formula & symmetry & case & method & remark & result & lab value \\
\hline
Tl$_3$Bi$_2$Mn$_2$Br$_{13}$ & #1 & - & DFT-r2SCAN & - & magnetic moment 0.00 μB per atom & - \\
lithium chromium titanium oxide & #74 & element: Li & r2SCAN+U & - & binding energy averaged over all Li atoms in the crystal 4.76 eV atom⁻¹; average voltage for complete lithium deintercalation 4.76 V; (V$_{filled}$ − V$_{empty}$)/V$_{empty}$ for Li insertion 2.7 %; ΔE vs. competing phases (all Li extracted) 219 meV atom⁻¹; mean Li extraction potential from full to zero Li content 4.76 V & - \\
CuAu-ordered GaAlN$_2$ & - & +1.6% biaxial strain parallel to (001) & PBEsol on HSE06 bands with spin–orbit coupling & - & directionally averaged electron mobility at 300 K 1050 cm²/(V s); directionally averaged electron mobility in the plane of the applied strain at T = 300 K 1134 cm²/(V s); directionally averaged hole mobility at 300 K 36.20 cm²/(V s); 300 K average hole mobility in the plane of the applied strain 35.30 cm²/(V s); μ$_h$ (300 K, perpendicular to the strained plane) 38.01 cm²/(V s) & Al0.5Ga0.5N (alloy, P63mc): electron mobility 33.6 cm²/(V s) (film, doped, 1.4e+18 carriers per cm³, 295 K, Hall mobility, van der Pauw Hall effect); Al0.5Ga0.5N (alloy, wurtzite, P63mc): hole mobility 2.7 cm²/(V s) (film, 2.2e+17 carriers per cm³, p-type, Mg-doped, on AlN/sapphire template) \\
Li8VO6 & R-3 & - & DFT-r2SCAN & - & ρ$_{calc}$ 2.78 g/cm3; signed distance to the hull of all other phases (positive above) 42 meV atom⁻¹; crystal binding energy relative to isolated atoms 4.46 eV atom⁻¹ & - \\
gold & - & - & PET-OMAD-S (machine-learned potential) & - & G$_{VRH}$ 17.57 GPa; Young's modulus (Voigt–Reuss–Hill average) 50.86 GPa; elastic modulus C$_{11}$ 176.6 GPa; elastic modulus C$_{12}$ 152.9 GPa; elastic modulus C$_{44}$ 22.93 GPa; Voigt-Reuss-Hill Poisson ratio ν$_{VRH}$ 0.447 & shear modulus 27 GPa (fcc), Young's modulus 78 GPa (293 K), C11 186 GPa (single crystal, 298 K, adiabatic), C12 164.5 GPa (single crystal), C44 42 GPa (fcc, 298 K), Poisson's ratio 0.42 (fcc, as drawn) \\
4H polytype of SiC containing 10^20 Al dopant atoms/cm³ after 2000 °C growth in a 10^−1 bar hydrogen ambient with anion share 0.5 followed by annealing at 1200 °C & - & - & VASP (PBEsol) & hydrogen from H2 or its compound with the anion, whichever gives it the lower chemical potential & base-10 logarithm of the hole concentration per cm³ 19.40; acceptor ionization energy E$_A$ 0.160 eV; supersaturation of the dopant -0.440 eV & - \\
Ni$_6$Ge$_2$As & #189 & treated as non-magnetic & DFT-r2SCAN & - & ρ$_{calc}$ 8.83 g/cm3; crystal binding energy relative to isolated atoms 4.53 eV atom⁻¹; N(E$_F$) 0.22 per eV per atom & - \\
CsCdClF$_2$ & #123 & - & DFT-r2SCAN & - & average volume per atom 21.8 Å³ per atom & - \\